Formula & Symmetry & System & Functional & Remark & Result & measured \\
\hline
cubic BaAg$_{4}$Cu$_{3}$F$_{12}$ & Im-3 & - & r²SCAN+U & - & F 2p electron count per atom (filled states) 5.7; barycentre of the filled part of the F 2p band referenced to the valence band edge E$_{v}$ -4.64 eV & - \\
tetragonal NbTiZnIn & P4mm & - & DFT (LDA) & - & ΔE$_{f}$ -0.16 eV atom⁻¹ & - \\
rhombohedral HgZn$_{2}$S$_{2}$Se & R3m & - & revTPSS & - & calculated maximum bandgap in the neighbourhood of the Fermi energy 0.212 eV; calculated ε(lowest unoccupied) − ε(highest occupied) 0.212 eV & - \\
TiGe$_{2}$(010)/Ge(001) interface with As substituted for Ge & - & at a coverage of 1.24 × 10¹⁴ atoms cm⁻² & DFT-HSE06 & an idealized interface; the same calculation in r2SCAN failed its lab check & change in electron barrier height upon doping 0.00 eV & - \\
hexagonal praseodymium tribromide & P6$_{3}$/m & - & r²SCAN+rVV10 shifted to the HSE06 gap & - & n$_{⊥c}$ (λ = 589 nm) 2.12; index of refraction along c at a wavelength of 589 nm 2.17 & - \\
K2LaPmTe4 & P2/m & - & r²SCAN+rVV10 & 4f levels left out & formation energy relative to the convex hull 1 meV atom⁻¹; D$_{calc}$ 4.84 g/cm3; E$_{form}$ (SOC) -1.695 eV atom⁻¹ & - \\
tetragonal YRu$_{2}$Sb$_{2}$ & I4/mmm & - & MS-PBEl & - & near-Fermi-level density of states (DOS, window half-width ≈ 0.2 eV) 0.401 states/eV per atom & - \\
Au2PbGa2 & P63/mmc & - & DFT-r2SCAN & - & D$_{calc}$ 11.38 g/cm3; mean distance to the closest neighbouring atom 2.660 Å; cell length a 4.380 Å; c lattice constant 13.01 Å; average nearest-neighbor distance at the 8-coordinate Au site 2.823 Å & - \\
TaCuGe2 & P4/nmm & - & DFT-r2SCAN & - & DOS at the Fermi level 0.24 per eV per atom & - \\
2H-tungsten(IV) telluride & P6$_{3}$/mmc & Ta$_{\mathrm{W}}$ center, at the allowed chemical potentials that minimize its formation energy & r²SCAN+rVV10 with HSE06 band edges & - & formation energy for E$_{F}$ in the middle of the band gap -0.09 eV & - \\
SrSiF6 & R-3m & holes & HSE06 + spin-orbit coupling & - & Seebeck coefficient (1e+18 cm⁻³ doping, 300 K) 643 uV/K; Seebeck coefficient (1e+19 cm⁻³ doping, 300 K) 445 uV/K; Seebeck coefficient (1e+20 cm⁻³ doping, 300 K) 251 uV/K; Seebeck coefficient (1e+21 cm⁻³ doping, 300 K) 91 uV/K & - \\
calcium metagermanate perovskite & Pnma & - & AM05 & - & cell length a 5.304 Å; lattice parameter b 7.454 Å; c lattice constant 5.261 Å & a = 5.269, b = 7.445, c = 5.261 Å (diffraction, on the paper's own axes) \\
FeRh3Al2 & P4/mmm & - & DFT-HSE06 & - & ΔE$_{f}$ -1.09 eV atom⁻¹ & - \\
RhPd3Ge2 & Pmc21 & - & DFT-r2SCAN & - & spectral reflectance R(λ) at 450 nm 50 %; spectral reflectance R(λ) at 550 nm 52 %; spectral reflectance R(λ) at 633 nm 55 %; spectral reflectance R(λ) at 650 nm 55 % & - \\
GdAgMg8Hg22Te32 & P-42m & - & r²SCAN+rVV10 & the magnetic order is undecided & magnetic moment 0.11 μB/atom & - \\
Hf3CuAl3Ge2 & P-62m & - & DFT-r2SCAN & - & resistivity–mean free path product along the worst axis 75.1 ×10⁻¹⁶ Ω m² & - \\
amorphous 31.1HfO$_{2}$-30ZrO$_{2}$-27.8SiO$_{2}$-11.1Ta$_{2}$O$_{5}$ (mol%) & - & - & r²SCAN+rVV10 & a learned potential made the glass & material density 6.211 g/cm3; Young modulus 101 GPa; mean cationic coordination number ⟨CN⟩ 5.58; mean nearest-neighbour bond distance 1.994 Å; energy of formation from the elements -3.34 eV atom⁻¹ & - \\
monoclinic K$_{3}$GdAt$_{6}$ & C2 & - & r²SCAN+rVV10 & - & formation energy relative to the convex hull 39 meV atom⁻¹; D$_{calc}$ 5.20 g/cm3; E$_{form}$ (SOC) -1.262 eV atom⁻¹ & - \\
Ta12O29 & C2/m & - & DFT-r2SCAN & - & mean atoms-in-molecules (AIM) basin volume for Ta 9.8 Å3; mean atoms-in-molecules (AIM) basin volume for O 15.1 Å3 & - \\
triclinic Ba$_{2}$BiO$_{4}$ & P1 & (001) surface, top layer O, then O, 2 Ba and O, from the bulk band edges & DFT-HSE06 & - & surface ionization potential 2.76 eV & - \\
Nb2Zn3Al & R-3m & - & DFT-r2SCAN & - & reflectance trough wavelength 650 nm; minimum reflectance of the dip 48 % & - \\
tetragonal Sr$_{2}$MgAg$_{3}$Zn$_{4}$ & P-4m2 & - & DFT-r2SCAN & metallic, and in good metals electrons carry most of the heat & ratio of bulk modulus to shear modulus 3.54; longitudinal sound velocity v$_{L}$ 3.47 km/s; shear wave velocity 1.57 km/s; v$_{m}$ 1.77 km/s; Debye temperature T$_{D}$ 188 K; glass limit of κ$_{lat}$ 0.47 W/(m·K) & - \\
AgCuAl2O4 & P-6m2 & -0.5% biaxial strain in the (0001) plane & DFT-r2SCAN & - & lowest optical-branch frequency at the BZ center (negative for an imaginary mode) 62.52 1/cm; average lattice thermal conductivity at room temperature 43.45 W/(m·K); κ$_{ph}$(300 K) perpendicular to the c axis 48.89 W/(m·K); phonon thermal conductivity along the c-axis at room temperature 32.56 W/(m·K); average κ$_{L}$ at room temperature (isotopically pure) 43.99 W/(m·K) & - \\
CrB-type scandium monosilicide & - & - & DFT-r2SCAN & - & modulus of rigidity 76.0 GPa; Young modulus 184 GPa; Poisson coefficient 0.21; D$_{calc}$ 3.35 g/cm3; B 107 GPa; universal anisotropic index 0.55 & density = 3.363 g/cm³ (X-ray) \\
orthorhombic lanthanum tantalum oxynitride & Pmc2$_{1}$ & - & DFT-r2SCAN & - & square root of the per-axis mean-square displacement (MSD) of La at 298 K 0.077 Å; square root of the per-axis mean-square displacement (MSD) of Ta at 298 K 0.056 Å; square root of the per-axis mean-square displacement (MSD) of O at 298 K 0.077 Å; square root of the per-axis mean-square displacement (MSD) of N at 298 K 0.085 Å & - \\
monoclinic SnTa$_{2}$O$_{6}$ & C2/c & Ti$_{\mathrm{Ta}}$ center & r²SCAN with HSE06 band edges & further charges may be stable & charge-state transition level (−/2−) referenced to the VBM 2.48 eV; charge-state transition level (−/2−) under the CBM 0.55 eV & - \\
KZr(HPO4)(PO4) & P2/c & K vacancy, site 2e at 0 0.02 0.25 & DFT-HSE06 & further charges may be stable & charge-state transition level (0/−) referenced to the VBM 0.85 eV; charge-state transition level (0/−) under the CBM 5.33 eV & - \\
a-Ge$_{31}$Sb$_{16}$As$_{11}$Se$_{42}$ & - & - & r²SCAN with HSE06's shift & a learned potential made the glass & n at 1550 nm 3.956 & - \\
BaMgPH & P63mc & -2% biaxial strain in the (0001) plane & PBEsol+D3(BJ)+SOC & - & lowest optical-branch frequency at the BZ center (negative for an imaginary mode) 70.45 1/cm & - \\
tetragonal Ca$_{2}$RhIr$_{3}$Ge$_{4}$ & P-4m2 & - & DFT-r2SCAN & - & ΔE$_{f}$ -0.73 eV atom⁻¹ & - \\
tetragonal SrCaMn$_{2}$O$_{6}$ & I-42m & - & r²SCAN+U & - & electron density-of-states effective mass 2.5 m0; N$_{C}$ (300 K) 1e+20 cm^-3; energy of the next same-spin conduction band above the lowest conduction band 0.03 eV; hole effective mass 1.8 m0; hole DOS mass m$_{dh}$ 5.5 m0; effective density of states for holes at room temperature 3.3e+20 cm^-3 & - \\
orthorhombic Cs$_{2}$LiTlBi$_{2}$ & Ibam & - & DFT-HSE06 & - & calculated minimum direct band gap 0.22 eV; calculated E$_{g}$^SOC 0.00 eV & - \\